We ran r2SCAN on Mo4SiGe (Pmc21) and found that its bulk modulus B$_{0}$ is 217 GPa.

We ran PET-OMAD-S (machine-learned potential) on hcp Ru (P63/mmc) and found that its isotropic shear modulus μ (Hill approximation) is 191.7 GPa, its isotropic Young's modulus in the Voigt–Reuss–Hill (VRH) scheme is 480.9 GPa, its second-order elastic constant C$_{11}$ is 583.1 GPa, its second-order elastic constant C$_{12}$ is 177.1 GPa, its second-order elastic constant C$_{13}$ is 194.7 GPa and its second-order elastic constant C$_{33}$ is 635.9 GPa. Experimentally, it has a shear modulus of 172 GPa, a Young's modulus of 422 GPa (annealed), a C11 of 562.6 GPa (hcp, single crystal, 298 K), a C12 of 187.8 GPa (hcp, single crystal, 298 K), a C13 of 167.4 GPa (hexagonal, single crystal, 293 K, ultrasonic) and a C33 of 640.5 GPa.

We ran r2SCAN on the In 3d core level of ordered In$_{0.75}$Al$_{0.25}$N (Cm, #8) (reference: indium, in space group 139) and found that its core-level-to-VBM binding energy difference is 442.99 eV, its XPS chemical shift is -0.91 eV, its core-level shift excluding final-state screening is -2.05 eV and its screening contribution to the core-level shift is 1.13 eV.

When Mg2MnRh9 (P4/mmm) is calculated with r2SCAN, the average Bader volume of Mg is 4.9 Å³, the average Bader volume of Mn is 9.8 Å³ and the average Bader volume of Rh is 16.6 Å³.

We ran r2SCAN on MgAg$_{6}$In$_{2}$ (P4$_{2}$/mnm, #136) and found that its DOS at E$_{F}$ is 0.27 per eV per atom.

When ZnInAlSe$_{4}$ (I$\bar{4}$, #82) is calculated with r2SCAN+rVV10 and r2SCAN, the conduction-band Fröhlich electron–phonon coupling constant is 0.469, the e⁻ polaron binding energy is 14 meV, the effective mass of the electron polaron is 0.20 m_e, the valence-band Fröhlich constant is 0.949 and the binding energy E$_{pol}$ of a hole polaron is 29 meV.

We ran PET-OMat-S (machine-learned potential) on Ti2GaAl3 (Cmmm) and found that its isotropic shear modulus μ (Hill approximation) is 70.85 GPa, its isotropic Young's modulus in the Voigt–Reuss–Hill (VRH) scheme is 172.9 GPa, its Hill-averaged Poisson ratio is 0.220, its longitudinal acoustic velocity (polycrystalline average) is 6.779 km s⁻¹, its transverse sound velocity v$_{t}$ of the polycrystalline aggregate is 4.062 km s⁻¹ and its θ$_{D}$ from elastic constants is 532.3 K.

When BaZrAsPO8 (Cm) (-2.4% biaxial strain in the (001) plane) is calculated with HSE06+BSE, the binding energy of the first direct exciton is 1.207 eV, the first bright exciton energy E$_{X}$ is 5.016 eV and the BSE refractive index at 589 nm is 1.849.

We ran r2SCAN on ZnAl$_{2}$Se$_{3}$S (P1, #1) and found that its electron DOS effective mass is 0.26 m_e, its effective density of states in the conduction band at 300 K is 3.3e+18 cm⁻³, its energy difference between the first and second conduction bands is 0.27 eV, its hole eff. mass is 1.2 m_e, its effective hole mass for density of states calculations is 2.8 m_e and its effective density of states in the valence band at 300 K is 1.2e+20 cm⁻³.

We ran r2SCAN on the (121) facet of RhPt$_{4}$ (I4/m, #87) (top layer RhPt$_{4}$, then RhPt$_{4}$) and found that its scalar surface stress ½ Tr f (positive if tensile) is 4.5 N/m.

We ran r2SCAN+rVV10 on RbCuMgSe$_{2}$ (Cmme, #67) and found that its distance to the convex hull is 39 meV/atom, its cohesion energy is 3.51 eV/atom and its volumetric mass density is 4.17 g/cm^3.

When SrErIO$_{6}$ (P$\bar{3}$1c, #163) is calculated with r2SCAN shifted to the HSE06 gap, the static refractive index n(0) is 1.77, the high-frequency dielectric constant ε$_{∞}$ is 3.14, the 589 nm refractive index is 1.80, the Δn(λ → ∞) is 0.067, the double refraction for 589 nm light is 0.071 and the Abbe no. is 46.